Calculated properties

At the PBEsol level, LiBaAs (space group P63/mmc) shows a formation energy from the elements of -1.0 eV atom⁻¹.

According to PBEsol, CuAl2-type CuIn2 (space group I4/mcm) has a lowest ω_opt(Γ) (< 0 if imaginary) of 72.63 1/cm, a basal-plane ρe-ph at room temperature of 6.235 uOhm cm, a phonon-limited electrical resistivity ρc at room temperature of 5.851 uOhm cm, a λe-ph of 0.442 and an electron mean free path at room temperature of 14.42 nm.

According to PBE+D3(BJ), Hf4SSe6Te (space group P3m1, No. 156) (-1.5% axial strain in the [1-100] direction) has a unit-cell parameter a of 3.671 angstrom, a lattice constant c of 24.57 angstrom, a ρ_calc of 7.734 g/cm^3, a mean distance to the closest neighbouring atom of 2.649 angstrom, a shortest bond length from Se to its first coordination sphere of 2.632 angstrom and a distance from selenium to the furthest atom in its first coordination sphere of 2.682 angstrom.

At the r2SCAN+rVV10 level, InScCs2F6 (space group Fm-3m, No. 225) shows a ρ_calc of 4.54 g/cm^3 and a cohesive energy Ec of 4.71 eV atom⁻¹.

According to PBE, CdPdLu (space group P-62m, No. 189) (wavelength: 633, thickness: 10) has a plasma energy (minimum over polarisation directions) of 3.40 eV, a reflectance (633 nm) of 59 %, a plasmonic figure of merit −ε′/ε″ at 633 nm of 0.56, a CIE L* of 79, an a* of -1 and a b* (yellowness/blueness) of 10.

According to r2SCAN, body-centered cubic Na has a resistivity ρ at 300 K of 3 uOhm cm. Measurements on it find a resistivity of 4.2 μΩ cm (DC).

According to rev-vdW-DF2, a two-dimensional crystal of orthorhombic GeS (layer count 1) has a cleaving energy of 0.5 J m-2.

At the PBE level, zinc blende AlN (at p = 3 GPa) shows a static dielectric constant ε0 of 9. Experimentally, AlN (F-43m) has a static permittivity of 8.07 (film, from the ellipsometric dielectric function).

At the PBE level, rock salt NaBr (space group Fm-3m, No. 225) (remark: without LO-TO splitting) shows a highest Γ-point phonon frequency of 122 1/cm. When NaBr (Fm-3m) is measured, the highest zone-centre phonon is 135 cm⁻¹ (film, far-infrared transmission).

According to PBE, NaYO2 (space group C2/c) has a ρ_calc of 4.29 g/cm^3, an E_hull (compound itself excluded from the hull) of -111 meV per atom and a cohesive energy Ec of 5.68 eV atom⁻¹.

According to r2SCAN, RbHTe (space group P63mc, No. 186) has a formation energy from the elements of -0.6 eV atom⁻¹.

At the PBE level, Al2KS2I3 (space group P-1, No. 2) shows a formation energy from the elements of -1.1 eV atom⁻¹.

According to r2SCAN+D4, β-HfNBr (space group R-3m) has a conduction-band density of states effective mass of 3.01 m_0, a minimum energy separation to the next conduction band for states near the CBM of 1.27 eV, a lightest principal electron mass of 0.60 m_0, a heaviest principal electron mass of 38.64 m_0, a splitting between the lowest and next conduction bands at the conduction band minimum of 1.30 eV and a hole DOS mass of 1.72 m_0.

According to r2SCAN, Ca2Cu(AsO4)2·2H2O (space group P21/c, No. 14) (remark: the magnetic order is undecided) has a max. atomic moment of 0.72 μ_B, a μ_0M_s of 0.06 T and an energy gain of the FM state over the most stable alternative spin configuration of 0.0 meV per magnetic atom.

At the PBEsol level, NaK3I4 (space group Pm-3m, No. 221) shows an average electron effective mass of 0.33 m_0.

According to r2SCAN, SrSiF6 (space group R-3m, No. 166) has an ion-clamped dielectric constant of 2.12, a frequency of the softest optical mode at the Brillouin-zone center of -16 1/cm and a highest Γ-point phonon frequency including LO–TO splitting of 841 1/cm.